Within r2SCAN, CoNiAs [Pnma] is found to have a cell volume per atom of 12.0 Å3/atom.

K2CdFCl3 [Immm] was studied in LDA, where its cell volume per atom equals 23.9 Å3/atom.

KNbS3 [Amm2] (uniaxial strain ε = -2.4% along [001]) was studied in r2SCAN (remark: doubtful: it relaxed to a cell whose proportions differ from the given one's by over 8%), where its cell volume per atom equals 24.5 Å3/atom.

Within PBEsol, RbKNaF3 [Imm2] is found to have a cell volume per atom of 19.0 Å3/atom.

Within HSE06+D3, ordered Hg0.5Cd0.5Te [Pbam] is found to have a cell volume per atom of 32.7 Å3/atom.

ZnIBr2 [P1] was studied in r2SCAN+rVV10, where its cell volume per atom equals 32.9 Å3/atom.

hexagonal CdTe was studied in WC, where its cell volume per atom equals 33.9 Å3/atom. Experimentally, CdTe (F-43m) has a volume of 34.01 Å³/atom (diffraction).

Within HSE06, HgPb4S3Se2 [I4/mmm] is found to have a cell volume per atom of 27.4 Å3/atom.

Within r2SCAN, CePuMg2Hg4 [R-3m] is found to have a cell volume per atom of 24.2 Å3/atom.

Hf2V2Rh [I4/mmm] was studied in r2SCAN, where its cell volume per atom equals 16.8 Å3/atom.

Within PBEsol, CdAl2O4 [Imma] (ε_biax = +1.5% in the (001) plane) is found to have a cell volume per atom of 10.7 Å3/atom.

Ag2CdSiTe4 [Ama2] was studied in PET-OMat-S (machine-learned potential), where its cell volume per atom equals 32.9 Å3/atom.

Within MACE-MPA-0 (machine-learned potential), Pt5NiZn4 [P4/mmm] is found to have a cell volume per atom of 14.3 Å3/atom.

Within r2SCAN, Sc2Mn7 [P1] is found to have a cell volume per atom of 16.4 Å3/atom.

Cd4SSeTe2 [I-42m] was studied in HSE06, where its cell volume per atom equals 31.1 Å3/atom.

Li5CrBr4Cl4 [Cmmm] was studied in r2SCAN+U, where its cell volume per atom equals 20.8 Å3/atom.

Within BEEF-vdW, RhIn2 [Fm-3m] is found to have a cell volume per atom of 22.3 Å3/atom.

Within SCAN, RuIr [P-3m1] is found to have a cell volume per atom of 13.5 Å3/atom.

Within PET-OMat-S (machine-learned potential), TiTa3Nb4 [P4/mmm] is found to have a cell volume per atom of 18.1 Å3/atom.

Sc4Bi2SbAs [P2/m] was studied in r2SCAN+rVV10, where its cell volume per atom equals 24.7 Å3/atom.

Within r2SCAN, CaV2TeO8 [C2/m] is found to have a cell volume per atom of 14.8 Å3/atom.

Mg2CdHg5S8 [I-42m] was studied in r2SCAN (remark: doubtful: two programs disagree under PBEsol), where its cell volume per atom equals 25.1 Å3/atom.

Within r2SCAN+rVV10, C12H14ClN5O4 [P-1] is found to have a cell volume per atom of 9.1 Å3/atom.

GaAlNP [P3m1] (pressurized to 3 GPa) was studied in HSE06, where its cell volume per atom equals 15.1 Å3/atom.

Within r2SCAN, Ca3La2N4 [C2/m] is found to have a cell volume per atom of 18.9 Å3/atom.

HfTi2VO8 [C222] was studied in PBEsol, where its cell volume per atom equals 11.8 Å3/atom.

Within PET-OMAD-S (machine-learned potential), BaSr3Zn4In4 [Pm] is found to have a cell volume per atom of 26.2 Å3/atom.

ThU4O10 [C2] was studied in r2SCAN+U, where its cell volume per atom equals 13.9 Å3/atom.

Within r2SCAN+SOC, RuPt2 [Cmcm] is found to have a cell volume per atom of 14.7 Å3/atom.

Within r2SCAN, Mg2Nb3W5 [Cmcm] is found to have a cell volume per atom of 17.9 Å3/atom.

Zn2TiSnN4 [Pmn21] was studied in r2SCAN+rVV10, where its cell volume per atom equals 12.6 Å3/atom.

Within PBEsol, Ta3B2 [P4/mbm] (+1% uniaxial strain along [100]) is found to have a cell volume per atom of 12.4 Å3/atom.